Computed values

KFe₂Se₃ (space group No. 63), at 300 K by r²SCAN -> lattice thermal conductivity κ_L in the a direction 0.26 W/m·K, lattice thermal conductivity along the b axis 0.17 W/m·K, lattice thermal conductivity κ_l in the c direction 1.3 W/m·K
Cu₂ZnGeTeS₃ (space group No. 8) by r²SCAN -> ρ 4.959 g/cm3, average nearest-neighbor distance ⟨d_NN⟩ 2.326 Å, cell parameter a 7.785 Å, lattice parameter b 7.658 Å, lattice parameter c 6.695 Å, lattice parameter β (conventional cell) 124.9 °
BaDyIO₆ (space group No. 149) by r²SCAN -> Ba-site V_zz -6.76 ×10²¹ V/m², EFG asymmetry parameter η at the Ba site 0.00, absolute value of the nuclear quadrupole coupling constant of barium 38.6 MHz, highest Ba NQR frequency 19.3 MHz
AgPa₂NbO₈ (space group No. 82) by r²SCAN -> E(VB) − E(VB−1) 0.24 eV
LaZn₅Ga₇ (space group No. 5), neutral Zn vacancy defect (Vac(Zn)) (next to 6 Ga and 4 Zn), 26-atom cell, from the pure elements by MACE-MPA-0 (machine-learned potential) -> ΔE_f 0.12 eV
Li₃Tl (space group No. 225) by r²SCAN -> stiffness matrix element C11 32.8 GPa, stiffness matrix element C12 21.4 GPa, stiffness matrix element C44 27.0 GPa
AgCN₄H₄ (space group No. 2), negative charge carriers (e⁻) by r2SCAN+SOC -> Seebeck coefficient at 600 K and a carrier concentration of 1e+18 cm⁻³ -702 μV K⁻¹, Seebeck coefficient at 600 K and a carrier concentration of 1e+19 cm⁻³ -504 μV K⁻¹, Seebeck coefficient at 600 K and a carrier concentration of 1e+20 cm⁻³ -310 μV K⁻¹, Seebeck coefficient at 600 K and a carrier concentration of 1e+21 cm⁻³ -140 μV K⁻¹
F-43m ZnTe(100)/Pm-3m SrTiO₃(100) interface by r2SCAN+rVV10 -> ideal work of separation (W_sep) 0.75 J/m², shortest interfacial contact distance 1.92 Å, interface dipole barrier 2.66 eV
Sr₂InO(OH)₃ (space group No. 160) by r²SCAN -> ΔE_f -1.84 eV per atom
Rb3Zn2NiF9 (space group P-3m1) by r2SCAN+U -> Rb 4p PDOS per atom integrated over occupied states 6.0, band center ε_4p − E_VBM of occupied Rb states -7.67 eV, Zn 3d PDOS per atom integrated over occupied states 10, band center ε_3d − E_VBM of occupied Zn states -3.47 eV, Ni 3d PDOS per atom integrated over occupied states 8.1, band center ε_3d − E_VBM of occupied Ni states -1.87 eV
ScAlZr12N16 (space group P4/mmm) by r²SCAN -> reflectance difference between polarizations at 555 nm 2 points
Li₂CuAsO₄ (space group No. 31) by r²SCAN -> hole mass parallel to the c-axis 4.4 m₀, hole effective mass along a 11 m₀, hole effective mass along [010] 19 m₀
BaCu₂MnCl₈ (space group No. 12) by r2SCAN+U+rVV10 -> closest Cu–Cl contact distance 2.19 Å, closest Mn–Cl contact distance 2.44 Å, closest Ba–Cl contact distance 3.06 Å
C₉H₉Br₂CuN₂ (space group No. 12) by r2SCAN+SOC (remark: The undoped crystal's own electrons and holes change the coefficient by 10 μV/K or more up to 10¹⁹ per cm³ at 300 K, up to 10²¹ at 600 K and up to 10²¹ at 900 K, and the second set's often at heavier doping and lower temperature too. Those values, of which some even have their sign reversed, hang on the gap, and on giving electrons and holes the same relaxation time. r2SCAN usually makes a gap too narrow. HSE06 gives these bands a gap of 1.19 eV; The holes are so heavy that they may hop rather than move in bands, which the calculation assumes) -> undoped Seebeck coefficient along the third-best conducting direction at room temperature -529 μV K⁻¹, undoped Seebeck coefficient along the third-best conducting direction at 600 K -230 μV K⁻¹, undoped Seebeck coefficient along the third-best conducting direction at 900 K -128 μV K⁻¹
SbCl₂F₅ (space group No. 2) by r2SCAN+rVV10 -> stiffness matrix element C44 7.0 GPa, stiffness matrix element C55 4.2 GPa, stiffness matrix element C66 4.6 GPa, stiffness matrix element C14 0.1 GPa, stiffness matrix element C15 0.1 GPa, stiffness matrix element C16 -0.2 GPa
Ba₅Sb₄ (space group No. 64) by HSE06+SOC -> intrinsic S at T = 600 K (DOS scattering model) 539 μV K⁻¹, intrinsic S at T = 900 K (DOS scattering model) 329 μV K⁻¹
Sr₄Cu₂WMoO₁₂ (space group No. 83) by HSE -> theoretical E_gap 3.13 eV
AgWSbO₆ (space group No. 163), at 300 K by r²SCAN -> lattice contribution to the thermal conductivity 2.2 W/m·K, lattice thermal conductivity without isotope scattering 2.2 W/m·K, polycrystalline lattice thermal conductivity (100 nm grain size) 1.9 W/m·K, thermal diffusivity of the lattice 0.95 mm²/s, isochoric heat capacity per unit volume 2.32 MJ/(m³ K), anharmonic linewidth/frequency (heat-capacity-weighted, %) 3.2
Rb₃CeTh₂Se₆ (space group No. 12) by r2SCAN+rVV10 -> cerium site moment 1.15 μB, thorium site moment 0.09 μB
Ba4B2O6BrCl (space group P3m1) by GGA-PBEsol -> frequency of the lowest Γ-point optical mode (negative values denote imaginary frequencies) 51.12 cm⁻¹, relative permittivity ε_r (electronic contribution, averaged over directions) 3.280, n_avg (long-wavelength limit, mean over directions) 1.811, birefringence Δn (n_e − n_o) -0.055
Mo₂STe₃ (space group No. 12), 2D form, 1 layer by PET-OMAD-S (machine-learned potential) (remark: doubtful: it includes the strain energy of another functional's geometry) -> ΔE_f -0.39 eV per atom
CoB (space group No. 62) by HSEsol -> volume per atom 7.3 Å3/atom; vs measured: volume = 7.86 Å³/atom (diffraction)
Y2C electride (space group R-3m) by GGA-PBEsol -> B_0 62 GPa
CdZn₂AsI₃ (space group No. 6) by r2SCAN+rVV10 -> As 4p PDOS per atom integrated over occupied states 4.6, band center ε_4p − E_VBM of occupied As states -1.70 eV, I 5p PDOS per atom integrated over occupied states 5.6, band center ε_5p − E_VBM of occupied I states -2.47 eV
Ni₃Ir₈ (space group No. 12) by r²SCAN -> B_0 326 GPa
NiZrWN₄ (space group No. 13) by r²SCAN -> magnetic moment 0.00 μ_B/atom
Y₄PdAu₂Zn (space group No. 166), -2% uniaxial strain along [11-20] by GGA-PBEsol -> volume per atom 21.7 Å3/atom
Li₃MnAmN₃ (space group No. 148) by r²SCAN -> closest Mn–N contact distance 1.80 Å, closest Li–N contact distance 2.00 Å, closest Am–N contact distance 2.42 Å
Sr₃FeRuO₈ (space group No. 160) by PET-OMat-S (machine-learned potential) -> frequency of the lowest Γ-point optical mode (negative values denote imaginary frequencies) -139.5 cm⁻¹
TiCrAl₆ (space group No. 123) by r²SCAN -> magnetic moment 0.00 μ_B/atom
CFN (space group No. 107), at 4 GPa by HISS -> theoretical E_gap 8.62 eV
Rb₂Bi₄Se₇ (space group No. 11) by r2SCAN+rVV10 -> B_0 32 GPa